Calculated properties

With r2SCAN meta-GGA, we obtain for BaPtGeSi$_2$ (space group I4mm) a bulk elastic modulus of 88 GPa.
With PET-OMat-S (machine-learned potential), we obtain for Pb$_2$Ge$_3$ (space group R3m) a bulk elastic modulus of 39 GPa.
With EAM (force field), we obtain for FePt$_2$Ni$_8$ (space group C2/m) a bulk elastic modulus of 187 GPa.
Calculations on Hf$_3$Rh$_2$CuGaAl$_2$ (space group Amm2) with r2SCAN meta-GGA yield a bulk elastic modulus of 161 GPa.
Calculations on Cu$_2$GeSiAs$_4$ (space group I-4) with r2SCAN meta-GGA yield a bulk elastic modulus of 79 GPa.
With r2SCAN+U, we obtain for Sr3Fe2RuO9 (space group P4/mmm) a bulk elastic modulus of 162 GPa.
Calculations on YCu$_2$Ge$_2$ (space group I4/mmm) with r2SCAN meta-GGA yield a bulk elastic modulus of 111 GPa.
Calculations on HfMn$_2$AsP (space group Pmmn) (2 + 2 superlattice) with PET-OMat-S (machine-learned potential) yield a bulk elastic modulus of 173 GPa.
Calculations on HfNbAg$_2$Ge$_4$ (space group Imma) with PET-OMat-S (machine-learned potential) yield a bulk elastic modulus of 108 GPa.
Calculations on Ni$_6$SnAs (space group P4/mmm) with DFT (PBEsol) yield a bulk elastic modulus of 201 GPa.
Experiment gives CrTaO4 (alloy, P42/mnm) a bulk modulus of 181 GPa. Calculations on chromium tantalate (space group C2/m) with r2SCAN+U yield a bulk elastic modulus of 189 GPa.
Calculations on InMo$_2$O$_7$F (space group P2/c) with r2SCAN meta-GGA yield a bulk elastic modulus of 106 GPa.
With r2SCAN+rVV10, we obtain for BaSb$_2$S$_4$ (space group P2$_1$/c) a bulk elastic modulus of 33 GPa.
Calculations on Fe$_3$Pt$_4$Ga (space group Pmmm) with DFT (PBEsol) yield a bulk elastic modulus of 223 GPa.
With r2SCAN+rVV10, we obtain for Sr$_6$As$_3$N (space group P2$_1$/c) a bulk elastic modulus of 43 GPa.
Calculations on LaNiPdGe2 (space group P4/nmm) with r2SCAN meta-GGA yield a bulk elastic modulus of 120 GPa.